compound; space group; case; expt.; functional; remark; result
monoclinic AcB2LaO6; No. 15; -; -; r²SCAN; -; energy offset between the first and second valence bands 0.45 eV
monoclinic GeIr2Y2(11-1) surface; No. 15; -; -; r²SCAN; -; specific surface energy 1.28 J/m²
rhombohedral Ag3Ca2Ga; No. 166; -; -; PBEsol; -; wavenumber of the lowest-lying optical phonon at the Brillouin zone centre (negative if imaginary) 72.26 cm^-1
monoclinic InO6Sr2W; No. 14; -; -; r²SCAN+U shifted to the HSE06 gap; -; "calculated absorption onset relative to the band gap 0.30 eV; energy at which direct absorption first reaches 10 per micrometre 4.49 eV; direct optical absorption coefficient α at λ = 589 nm 2.8 per μm; limiting efficiency of a 0.5-micrometre-thick solar cell based on the direct absorption spectrum 13.2 %"
TiV2W; Fm-3m; -; -; r²SCAN; -; bulk modulus K 162 GPa
Mg3PdIn3; P63/mmc; -; -; r²SCAN; -; "400–700 nm absorption cross section per volume of a sphere in water in the small-particle limit 9.0 μm²/μm³; 700–1350 nm absorption cross section per volume of a sphere in water in the small-particle limit 2.5 μm²/μm³"
rhombohedral Hf3N4Na; No. 166; -; -; r²SCAN; -; "rigidity modulus 110 GPa; elastic modulus (E) 270 GPa"
rhombohedral Fe3Nb2Ru; No. 166; -; -; r²SCAN; -; DOS(EF) 0.76 per eV per atom
rhombohedral AgAlO4Si; No. 161; -; -; r²SCAN; -; "hull distance 68 meV atom⁻¹; E_coh per atom 5.69 eV per atom; crystal density 2.97 g/cm^3"
orthorhombic Ag2Al7Cu2In; No. 42; -; -; HSE06; -; volume per atom 17.9 Å³ per atom
monoclinic Br4Cl2Li3Y; No. 5; -; -; r²SCAN+rVV10 shifted to the HSE06 gap; -; "energy at which direct absorption first reaches 1 per micrometre 5.63 eV; calculated absorption onset relative to the band gap 0.32 eV; energy at which direct absorption first reaches 10 per micrometre 5.87 eV; direct optical absorption coefficient α at λ = 589 nm 0.00 per μm; limiting efficiency of a 0.5-micrometre-thick solar cell based on the direct absorption spectrum 0.0 %"
cubic InRu2Ta; No. 225; -; -; r²SCAN; -; density of states at the Fermi energy including spin-orbit interaction 0.04 per eV per atom
tetragonal EuFO; No. 129; -; EuFO (phase not stated): density = 7.37 g/cm³; r²SCAN; -; "hull distance 0.0 meV atom⁻¹; E_coh per atom 5.59 eV per atom; crystal density 7.28 g/cm^3"
orthorhombic Ba2CuLa4O10Pt; No. 65; at a temperature of 600 K; -; r²SCAN; -; "frequency below which phonons contribute 50% of κL 56 cm^-1; frequency below which phonons contribute 90% of κL 393 cm^-1"
trigonal Mo4Nb3W2; No. 164; -; -; r²SCAN; -; "unscreened free-carrier plasma energy ħω_p 6.80 eV; minimum unscreened plasma energy over polarizations 6.37 eV; lowest plasmon excitation energy 10.94 eV; plasmonic figure of merit −ε′/ε″ at 633 nm 0.13; solar absorptance αs (opaque) 34 %; luminous transmittance of a 10 nm thick film 17 %"
orthorhombic CeZn3; No. 62; copper dissolved at low concentration; -; r²SCAN; it replaces Zn; "dissolution enthalpy under solute-saturated conditions 0.14 eV; solute misfit volume -2.8 Å³ per solute atom"
monoclinic La5O12V2; No. 5; -; -; r²SCAN+U; -; "hole effective density of states (Nv) at 300 K 2.8e+20 cm⁻³; separation of the two highest valence bands in the VBM spin channel 1.19 eV; energy separation between the spin-up and spin-down valence-band maxima 1.26 eV"
Hf2TiRh; P4/mmm; -; -; r²SCAN; -; magnitude of the Ti spin magnetic moment with spin-orbit coupling 1.29 μ_B
hexagonal Ge2KO9V3; No. 194; -; -; r²SCAN+U; -; "electron effective mass mn* (density of states) 14 mₑ; effective density of states for electrons at T = 300 K 1.4e+21 cm⁻³; spacing of the two lowest conduction bands in the spin channel of the CBM 0.00 eV; hole effective mass 25 mₑ; hole DOS effective mass 15 mₑ; hole effective density of states (Nv) at 300 K 1.4e+21 cm⁻³"
Ba2RhPd3Sb4; P-4m2; -; -; r²SCAN; -; "electric field gradient (EFG) Vzz at barium nuclei -0.69 ×10²¹ V/m²; (Vxx − Vyy)/Vzz at the Ba site 0.76; Ba quadrupolar coupling constant CQ (absolute value) 3.91 MHz; maximum barium nuclear quadrupole resonance (NQR) frequency 2.14 MHz; electric field gradient (EFG) Vzz at rhodium nuclei 1.14 ×10²¹ V/m²; (Vxx − Vyy)/Vzz at the Rh site 0.00"
orthorhombic CuFrLuS3; No. 63; -; -; r²SCAN+rVV10; -; "avg. Bader vol. (Fr) 39.1 Å3; avg. Bader vol. (Lu) 13.5 Å3; avg. Bader vol. (Cu) 12.8 Å3; avg. Bader vol. (S) 29.7 Å3"
Al6P2As3Sb; P-4m2; -; -; r²SCAN; without LO-TO splitting; highest phonon wavenumber at q = 0 (without LO–TO splitting) 443 cm^-1
orthorhombic MnPd5Pt6; No. 71; -; -; r²SCAN; -; "magnitude of the Mn spin magnetic moment with spin-orbit coupling 4.07 μ_B; magnitude of the Pt spin magnetic moment with spin-orbit coupling 0.08 μ_B"
C6H14Cl5MoN2O2; P-1; -; -; r²SCAN+rVV10; -; "electric field gradient (EFG) Vzz at molybdenum nuclei 1.23 ×10²¹ V/m²; (Vxx − Vyy)/Vzz at the Mo site 0.85; Mo quadrupolar coupling constant CQ (absolute value) 0.652 MHz; maximum molybdenum nuclear quadrupole resonance (NQR) frequency 0.177 MHz"
orthorhombic CrO6WY; No. 33; -; -; r²SCAN+U; without LO-TO splitting; highest phonon wavenumber at q = 0 (without LO–TO splitting) 886 cm^-1
tetragonal Al3Au4Sr2Zn; No. 115; -; -; r²SCAN; -; "rigidity modulus 22.5 GPa; elastic modulus (E) 61.8 GPa; Poisson ratio (ν) 0.37; crystal density 8.65 g/cm^3; B 79.8 GPa; universal anisotropic index 0.89"
hexagonal MgPtZn; No. 187; -; -; r²SCAN; -; "Pt-5d N(EF) per eV per Pt atom 0.17; Zn-3d N(EF) per eV per Zn atom 0.007"
MgHgS2; R3m; at 300 K; -; r²SCAN; -; "κph ∥ a 4.0 W/m·K; κL along b 4.0 W/m·K; c-axis lattice thermal conductivity 1.5 W/m·K"
RuAgO4; C2/c; Co substituting for Ru, 1 in 4; -; PBEsol; -; ΔE_sub 1.80 eV
orthorhombic As2B3InSb2; No. 38; -; -; MACE-MPA-0 (machine-learned potential); -; wavenumber of the lowest-lying optical phonon at the Brillouin zone centre (negative if imaginary) 46.37 cm^-1
hexagonal B2Hf; -; -; volume = 9.90 Å³/atom (diffraction); r²SCAN; -; volume per atom 9.9 Å³ per atom
Cd2Zn3O5; R3m; -; Cd0.4Zn0.6O (alloy, wurtzite, P63mc): optical gap = 2.95 eV (direct, electrodeposited polycrystalline film, optical transmission); PBE0; -; calculated minimum direct band gap 2.162 eV